DFT results

Task: estimate the HSE06 result for InBr3 (R-3, No. 148).
Answer: calculated electronic band gap 3.8 eV

Task: estimate the HSE06 with spin–orbit coupling result for electrons in Mg6TiO8 (Fm-3m).
Answer: thermopower at 300 K for a doping level of 1e+18 cm⁻³ -792 uV/K, thermopower at 300 K for a doping level of 1e+19 cm⁻³ -594 uV/K, thermopower at 300 K for a doping level of 1e+20 cm⁻³ -395 uV/K and thermopower at 300 K for a doping level of 1e+21 cm⁻³ -199 uV/K

Task: estimate the r2SCAN+U result for SrYNiO4 (I4mm, No. 107).
Answer: B0 154 GPa

Q: What does r2SCAN+rVV10 with HSE06 band edges give for cubic AlP(110) on a cubic BaZrO3(100) substrate?
A: The valence band offset of AlP with respect to BaZrO3 is 1.64 eV and the conduction band offset of AlP with respect to BaZrO3 is -0.778 eV.

Task: estimate the r2SCAN+rVV10 result for SnGe2As4 (P-42m, No. 111).
Answer: zz component of the Sn electric-field-gradient tensor in its principal axis system -0.66 ×10²¹ V/m², Sn-site field-gradient asymmetry parameter 0.00, zz component of the Ge electric-field-gradient tensor in its principal axis system -0.43 ×10²¹ V/m², Ge-site field-gradient asymmetry parameter 0.26, magnitude of CQ(Ge) 2.06 MHz and highest nuclear quadrupole resonance frequency of germanium 0.341 MHz

Task: estimate the LAK result for hexagonal Ce2O3 (DFT+U geometry obtained with the r2SCAN functional).
Answer: calculated electronic band gap 0.8 eV
When Ce2O3 (P-3m1) is measured, the optical gap is 2.4 eV (at an unstated temperature, on a single crystal).

Q: What does r²SCAN give for ErOs2 (P63/mmc)?
A: The elastic shear modulus is 49.8 GPa, the elastic modulus (E) is 139 GPa, the Poisson coefficient is 0.40, the crystal density is 17.3 g/cm3, the bulk modulus (K) is 233 GPa and the universal anisotropy factor AU is 0.12.

Task: estimate the r²SCAN result for the (100) surface of Ag2CuSnSe4 (I-4) (14.7 Å film).
Answer: average nearest-neighbor distance ⟨dNN⟩ 2.465 Å, z_max − z_min of the slab's atomic positions 15.24 Å and minimum atomic pair distance r_min 2.379 Å